Calculated properties

Q: What does r2SCAN meta-GGA give for K4TlPu3O12 (space group Fmmm)?
A: The nearest neighbours (Pu–O) is 1.83 Å, the nearest neighbours (Tl–O) is 2.51 Å and the nearest neighbours (K–O) is 3.00 Å.

Task: estimate the PET-OMat-S (machine-learned potential) result for YAuAgMg (space group #216).
Answer: lowest optical phonon at the zone centre (negative if imaginary) 58.53 cm⁻¹

Task: estimate the r2SCAN+rVV10 result for C6H4Cl2N2O2 (space group #14).
Answer: energy above hull 400 meV/atom, cohesive energy 4.75 eV/atom and density 1.84 g/cm³

Q: What does r2SCAN+U give for CeGaSn2Cl8 (space group #2)?
A: The energy above hull is 93 meV/atom and the density is 3.21 g/cm³.

Task: estimate the r2SCAN with spin–orbit coupling result for ordered CuIn0.5Al0.5S2 (space group #82) (remark: The undoped crystal's own electrons and holes change the coefficient by 10 μV/K or more up to 10¹⁸ per cm³ at 900 K, and the second set's often at heavier doping and lower temperature too. Those values hang on the gap, and on giving electrons and holes the same relaxation time. r2SCAN usually makes a gap too narrow. HSE06 gives these bands a gap of 2.06 eV).
Answer: undoped Seebeck coefficient (a, 900 K) -513 μV/K and undoped Seebeck coefficient (c, 900 K) -450 μV/K

Task: estimate the r2SCAN meta-GGA result for La2CuS4 (space group #11).
Answer: absorption of a small sphere in water (400 to 700 nm) 7.5 μm²/μm³ and absorption of a small sphere in water (700 to 1350 nm) 9.2 μm²/μm³

Q: What does PET-OMat-S (machine-learned potential) give for InGaNAs (space group Pmn21)?
A: The lowest optical phonon at the zone centre (negative if imaginary) is 57.21 cm⁻¹.

Task: estimate the r2SCAN meta-GGA result for K3Y(BO3)2 (space group #164).
Answer: electron mass (in the ab plane) 0.72 m_e and electron mass (along c) 0.43 m_e

Task: estimate the RPBE result for ScNi2 (space group Fd-3m).
Answer: energy of formation -0.50 eV/atom
In experiments on it, the formation enthalpy is -129 kJ/mol (by direct synthesis calorimetry).

Q: What does r2SCAN meta-GGA give for MoAlGe (space group #153)?
A: The bulk modulus is 176 GPa.

Task: estimate the r2SCAN+rVV10 result for V2Mn3Al (space group #65) (uniaxial strain ε = +0.8% along [100]) (remark: doubtful).
Answer: calculated band gap 0.00 eV

Q: What does r2SCAN meta-GGA give for CoPt5P (space group #123) (remark: metallic, and in good metals electrons carry most of the heat)?
A: The bulk over shear modulus is 2.84, the longitudinal sound speed is 4.52 km/s, the transverse sound speed is 2.21 km/s, the mean sound speed is 2.48 km/s, the Debye temperature is 300 K and the minimum lattice thermal conductivity is 0.82 W/(m K).

Q: What does r2SCAN with HSE06 band edges give for a Sn antisite on the Ge site (SnGe) in ordered CdSn0.5Ge0.5P2 (space group #82) (under the most favorable growth conditions for the defect)?
A: The formation energy with Fermi level in mid gap is 0.07 eV.

Q: What does r2SCAN meta-GGA give for AgTaO3 (space group R-3c) (at 300 K)?
A: The isochoric heat capacity is 2.82 MJ/(m³ K) and the cubic forces at classical thermal displacements percent of harmonic is 15.

Q: What does r2SCAN with HSE06 band edges give for a Zn monovacancy (VZn) in ZnBeSe2 (space group #122) (under the most favorable growth conditions for the defect)?
A: The formation energy with Fermi level at valence band top (charge +2) is 1.68 eV, the formation energy with Fermi level at valence band top (charge -1) is 2.55 eV and the formation energy with Fermi level at valence band top (charge -2) is 3.81 eV.

Task: estimate the r2SCAN+rVV10 result for (C8H14N2)Cl2 (space group #2).
Answer: hole mass (at 30° from the normal to the bc plane) 1.4 m_e, hole mass (at 10° from [10−1]) 2.6 m_e and hole mass (at 5° from the normal to the ac plane) 8.5 m_e

Task: estimate the AM05 result for Nb2PtAl3 (space group #65) ((001) biaxial strain, ε = +2%).
Answer: calculated band gap 0.00 eV

Q: What does MACE-MPA-0 (machine-learned potential) give for CrCoAl (space group #107) (remark: doubtful: it relaxed to a cell whose proportions differ from the given one's by over 8%)?
A: The volume is 11.8 Å³/atom.

Q: What does AM05 give for WRu2Ni3Al4 (space group P4mm)?
A: The density of states within about 0.2 eV of the Fermi level is 0.621 states/eV per atom.

Task: estimate the r2SCAN meta-GGA result for the P-Ga pair (PSi–GaSi) in Si (silicon).
Answer: lowest energy found relative to the nearest pair (charge 0, 3.85 Å apart) 0.40 eV, lowest energy found relative to the nearest pair (charge 0, 4.52 Å apart) 0.48 eV and lowest energy found relative to the nearest pair (charge 0, 5.45 Å apart) 0.51 eV

Task: estimate the HSEsol result for Ba4Ga2TiTeO12 (space group #166).
Answer: calculated band gap 2.86 eV

Task: estimate the DFT-LDA result for a neutral Nb antisite on the Te site (NbTe) in Nb2Te (space group #129) (24-atom simulation cell).
Answer: density of states within about 0.4 eV of the Fermi level 0.720 states/eV per atom

Task: estimate the r2SCAN meta-GGA result for LaRhIrAl5 (space group #44).
Answer: states at the Fermi level 0.42 per eV per atom

Q: What does r2SCAN+U give for PbCrO3 (space group Pm-3m)?
A: The field gradient Vzz (Pb) is 0.00 ×10²¹ V/m², the field gradient Vzz (Cr) is 0.00 ×10²¹ V/m², the field gradient Vzz (O) is 4.42 ×10²¹ V/m², the field gradient's asymmetry (O) is 0.00, the quadrupole coupling size (O) is 2.74 MHz and the highest NQR line (O) is 0.821 MHz.

Task: estimate the r2SCAN meta-GGA result for InAl2N3 (space group #9) (calculated at 600 K).
Answer: lattice thermal conductivity within one 100 nm grain (a) 11 W/(m K), lattice thermal conductivity within one 100 nm grain (b) 8.6 W/(m K) and lattice thermal conductivity within one 100 nm grain (c) 12 W/(m K)

Q: What does r2SCAN+rVV10 give for AuPS2 (space group #6) (calculated at 300 K)?
A: The lattice thermal conductivity (a) is 12 W/(m K), the lattice thermal conductivity (b) is 18 W/(m K) and the lattice thermal conductivity (c) is 3.4 W/(m K).

Q: What does r2SCAN+rVV10 give for Si-Zr-O-N glass (cation ratio Si:Zr = 76:24, N/(N+O) = 0.25) (remark: a learned potential made the glass)?
A: The harmonic heat capacity (500 K) is 0.786 J/(g K) and the harmonic heat capacity (600 K) is 0.834 J/(g K).

Q: What does r2SCAN meta-GGA give for Au2GeO3(110) surface (space group #36)?
A: The surface energy is 0.50 J/m2.

Q: What does r2SCAN meta-GGA give for FeGe (iron germanide) (space group #12) (calculated at 300 K) (remark: metallic, and in good metals electrons carry most of the heat; the lattice part leaves out scattering by electrons, so may be too high)?
A: The lattice thermal conductivity (a) is 3.1 W/(m K), the lattice thermal conductivity (b) is 5.0 W/(m K) and the lattice thermal conductivity (c) is 5.6 W/(m K).

Task: estimate the r2SCAN meta-GGA result for TaMnGe (space group P-62m).
Answer: shear modulus 93.7 GPa, Young's modulus 235 GPa, Poisson ratio 0.26, density 11.4 g/cm³, hydrostatic bulk modulus 160 GPa and universal anisotropy index 0.69

Q: What does r2SCAN meta-GGA give for ScHfZr4Ge4 (space group P4/m)?
A: The energy of formation is -0.87 eV/atom.

Task: estimate the r2SCAN+rVV10 result for RbAgS4 (space group P212121).
Answer: energy above hull 13 meV/atom, cohesive energy 3.18 eV/atom and density 3.54 g/cm³